First-principles data

DFT-HSE06 predicts that FO5V3 (Pm) has a largest absolute integrated magnetization in any V atomic sphere of 1.49 μ_B. r2SCAN+rVV10 predicts that the (010) surface plane of Cd3SeTe2 (Cc) (outermost layer Cd2TeSe, subsurface Cd) has a specific surface energy of 0.41 J/m2. r2SCAN+rVV10 gives Ag2Ca2S6U (C2/m) a formation energy per atom of -1.38 eV/atom. r2SCAN+U predicts that the (11-20) surface plane of double perovskite CoFeLa2O6 (R-3) (outermost layer 2 O, subsurface O) has an energy of occupied surface states above the valence band maximum of 0.15 eV and a direction-averaged surface stress (tensile positive) of 1.3 N/m. DFT-r2SCAN predicts that Ga2MnNi3 (P-3m1) has an atomic volume of 12.0 Å3/atom. r2SCAN with HSE06 band edges gives a-HfO2 covered by crystalline Nb3ZrN4, interfacial oxygen 7 nm⁻² (remark: a learned potential made the glass; doubtful) a Schottky barrier to the valence band of 2.995 eV. DFT-PBEsol gives Cs2Se4TlV (I-42m) a modulus of rigidity (Hill average) of 4.38 GPa, a Young's modulus E in the Hill approximation of 12.14 GPa and a ν (Hill average) of 0.385. DFT-r2SCAN predicts that In5La2Pt3 (Cmc21) has a ħω_p of 2.98 eV, a Fermi velocity vF (rms) of 3.70 ×10⁵ m/s, a ρλ of 22.6 ×10⁻¹⁶ Ω m², a smallest principal plasma frequency of 1.97 eV, a plasma frequency along the direction where it is highest of 4.18 eV and a best-axis ρλ of 12.6 ×10⁻¹⁶ Ω m². r2SCAN+U predicts that vanadium(II) phosphate (P21/c) has a d ln M/d ln V of 0.13 and a bulk modulus −V(∂P/∂V) of 47.3 GPa. r2SCAN+SOC gives holes in Al2GeLa6S14 (P3) a Seebeck coefficient α for a doping density of 1e+18/cm³ at 900 K of 684 uV/K, a Seebeck coefficient α for a doping density of 1e+19/cm³ at 900 K of 487 uV/K, a Seebeck coefficient α for a doping density of 1e+20/cm³ at 900 K of 293 uV/K and a Seebeck coefficient α for a doping density of 1e+21/cm³ at 900 K of 124 uV/K. TM predicts that InO2Sb (R-3m) (remark: doubtful) has a DOS near EF (about ±0.4 eV) of 0.169 states/eV per atom. vdW-DF-cx gives gallium arsenate (Cmmm) a CBM effective mass of 0.20 mₑ. r2SCAN shifted to the HSE06 gap+SOC gives Bi2S3 (C2/m) a n (λ = 589 nm, E nearly ⊥ ab) of 4.37, a RI at 589 nm (along b) of 4.68 and a n (λ = 589 nm, E at 7° to a) of 5.01. DFT (LDA) gives AlCuHg2Se4 (I-4) a modulus of rigidity (Hill average) of 21.74 GPa, a Young's modulus E in the Hill approximation of 58.75 GPa, an elastic tensor component C11 of 84.25 GPa, an elastic tensor component C12 of 57.83 GPa, an elastic tensor component C13 of 57.16 GPa and an elastic tensor component C33 of 80.89 GPa. r2SCAN with HSE06 band edges gives an Al atom occupying a Mg lattice site in InMg2N4P (Pmn21) an E(0/+) - E_VBM of 3.17 eV and an E_CBM - E(0/+) of 0.05 eV. DFT-HSE06 predicts that a c-BN(110)/cubic C(110) stack (remark: this method missed its lab check) has a conduction-band edge of BN above that of C of -1.15 eV. r2SCAN+rVV10 gives Cd3Mn2Te5 (I-4m2) an energy separation to the next valence band of the same spin of 0.00 eV. DFT-r2SCAN predicts that BHf2Pt2Rh4 (I4/mmm) has an unscreened Drude plasma energy of 3.18 eV, a smallest eigenvalue of the unscreened plasma frequency tensor of 3.06 eV, a solar absorptivity of the opaque material of 47 %, a T_lum (film thickness 10 nm) of 20 %, a hyperbolic bandwidth of 0.00 eV and an average interband contribution to Im(ε) in the 800–2500 nm range of 22. DFT-r2SCAN predicts that LaZrAs2 (R-3m) has an average QTAIM charge of La of 1.55 e, an average QTAIM charge of Zr of 1.75 e and an average QTAIM charge of As of -1.65 e. DFT-r2SCAN gives CGe3Si2 (Imm2) (at 10 GPa) a min. optical phonon freq. at Γ (imag. as negative) of 90.42 cm^-1. r2SCAN+U predicts that double perovskite Ba2MnO6Re has a magnetic moment per atom of 0.40 μ_B/atom. Experimentally, it has a saturation moment per atom of 0.391 μB. PET-OMAD-S (machine-learned potential) predicts that Mg2SSe3Zn2 (P3m1) has a formation energy per atom of -0.95 eV/atom. DFT-PBEsol predicts that Co4Pt5Zn (P4/mmm) has an atomic volume of 13.1 Å3/atom. r2SCAN+rVV10 gives the hexagonal AuSn(0001)/α-Bi2Ti4O11(100) interface (remark: this method failed a lab check: work of separation) a work of separation of 0.37 J/m2. DFT-r2SCAN predicts that Mg4Mo3N8W (Imm2) ((001) in-plane biaxial strain of -2%) has a computed E_gap of 0.74 eV. r2SCAN+rVV10 predicts that Fe3At8 (C2/m) has a largest on-site spin moment (sphere-integrated) of 3.60 μ_B. DFT-r2SCAN gives Ag2BaGa2 (I4/mmm) an Im ε_inter at ħω = 0.5 eV of 42, an Im ε_inter at ħω = 0.75 eV of 28, an Im ε_inter at ħω = 1 eV of 31, an Im ε_inter at ħω = 1.25 eV of 27, an Im ε_inter at ħω = 1.5 eV of 24 and an Im ε_inter at ħω = 2 eV of 14. DFT-r2SCAN gives FeSbTe (P21/c) a magnetic moment per atom of 0.00 μ_B/atom. DFT-r2SCAN predicts that Ge3Lu3Ru2 (Cmcm) has an Im ε_inter at ħω = 3 eV of 14 and an Im ε_inter at ħω = 5 eV of 8.1. DFT-r2SCAN predicts that Hf2PdTi (P4/mmm) has an Im ε_inter at ħω = 0.5 eV of 77, an Im ε_inter at ħω = 0.75 eV of 49, an Im ε_inter at ħω = 1 eV of 33, an Im ε_inter at ħω = 1.25 eV of 35, an Im ε_inter at ħω = 1.5 eV of 31 and an Im ε_inter at ħω = 2 eV of 19. DFT-r2SCAN predicts that GeAs (C2/m) has a G-modulus of 13 GPa and a Young's modulus (Y) of 31 GPa. WC predicts that KNaO6Ta2 (Fm-3m) has a CBM effective mass of 0.39 mₑ.